Simulation summary

TaC(100) [Fm-3m]/RuO2(110) [P42/mnm] | r²SCAN+rVV10 | work of separation per unit area 2.36 J/m^2 | shortest interatomic distance across the interface 1.91 angstrom | contact potential difference Φ(TaC) − Φ(RuO2) -1.82 eV
P-6m2 WC(10-10) on Fm-3m TiN(100) | r²SCAN+rVV10 | work of separation per unit area 2.28 J/m^2 | shortest interatomic distance across the interface 2.14 angstrom | contact potential difference Φ(WC) − Φ(TiN) 2.78 eV
rhombohedral BiSiSe3 (R-3, no. 148) | r²SCAN + spin-orbit coupling (remark: The undoped crystal's own electrons and holes change the coefficient by 10 μV/K or more up to 10¹⁸ per cm³ at 600 K and up to 10¹⁹ at 900 K, and the second set's often at heavier doping and lower temperature too. Those values hang on the gap, and on giving electrons and holes the same relaxation time. r2SCAN usually makes a gap too narrow. HSE06 gives these bands a gap of 0.72 eV) | relaxation-time-normalized electrical conductivity of the undoped crystal parallel to the a axis at 300 K 3.3e-05 ×10¹⁸ per Ω m s | relaxation-time-normalized electrical conductivity of the undoped crystal parallel to the a axis at 600 K 0.017 ×10¹⁸ per Ω m s | relaxation-time-normalized electrical conductivity of the undoped crystal parallel to the a axis at 900 K 0.17 ×10¹⁸ per Ω m s | undoped conductivity σ along lattice vector c divided by scattering time τ at 300 K 2.4e-05 ×10¹⁸ per Ω m s | undoped conductivity σ along lattice vector c divided by scattering time τ at 600 K 0.011 ×10¹⁸ per Ω m s | undoped conductivity σ along lattice vector c divided by scattering time τ at 900 K 0.12 ×10¹⁸ per Ω m s
orthorhombic GaAlN2 (Pna21, no. 33) | r²SCAN+rVV10 | volume 11 Å3/atom
BeCl2 (I41/acd) | r²SCAN shifted to the HSE06 gap | absorption threshold for vertical transitions at α = 1 μm⁻¹ 8.29 eV | calculated absorption edge offset above E_g 0.47 eV | absorption threshold for vertical transitions at α = 10 μm⁻¹ 8.58 eV | direct contribution to the absorption coefficient at 589 nm 0.00 per μm | ideal solar cell efficiency η (thickness L = 0.5 μm, direct absorption) 0.0 %
half-Heusler MnCuSb | r²SCAN | average Mn Bader charge 0.85 e | average Cu Bader charge -0.38 e | average Sb Bader charge -0.47 e
orthorhombic NbCoB2 (Pnma, no. 62), (101)-oriented surface, top layer 2 Co, then 2 B | r²SCAN | local magnetic moment of the topmost Co atoms 1.52 μ_B
Ta0.75Nb2.25B2 (P4/mbm), random alloy | r²SCAN | alloy formation energy relative to the end members -0.1 meV per atom | ΔH_mix/[x(1 − x)] -0.001 eV per shared site | crystallographic density D_x 9.61 g/cm³ | volume in excess of the Vegard's law prediction 0.0 %
tetragonal NaGdPd2F8 (I422, no. 97) | r²SCAN | crystallographic density D_x 5.60 g/cm³ | E_compound − E_competing phases 27 meV per atom | crystal binding energy relative to isolated atoms 4.35 eV per atom
Heusler Co2FeSn (Fm-3m) | GGA-PBEsol | lowest optical phonon frequency at Γ (imaginary shown as negative) 178.8 cm^-1
tetragonal CrFe2Pd2 (I4/mmm, no. 139), 3 GPa | PBEsol+SOC (remark: doubtful: the result may owe much to the strain of another method's geometry) | net spin moment 0.7 μ_B/atom
monoclinic AgZn2GaSe4 (Pm, no. 6) | r²SCAN | volume 24 Å3/atom
baryte-type CsMnO4, (001)-oriented surface, thickness t = 4.0 Å | HSE | surface energy γ 0.1 J/m^2
monoclinic ScGe3As5 (C2/m, no. 12) | r²SCAN+rVV10 | crystallographic density D_x 5.06 g/cm³ | E_compound − E_competing phases 155 meV per atom | crystal binding energy relative to isolated atoms 3.77 eV per atom | D(E_F) 0.14 per eV per atom
monoclinic Sr2CoWO6 (C2/m, no. 12) | r²SCAN+U (remark: without LO-TO splitting) | highest phonon wavenumber at q = 0 (without LO–TO splitting) 843 cm^-1 [observed: Sr2CoWO6 (I4/m): highest zone-centre phonon = 850 cm⁻¹ (powder, 295 K, unpolarised Raman scattering)]
monoclinic NaMn5Cl12 (C2/m, no. 12) | r²SCAN+U+rVV10 | nearest-neighbour bond length d(Mn–Cl) 2.42 angstrom | nearest-neighbour bond length d(Na–Cl) 2.70 angstrom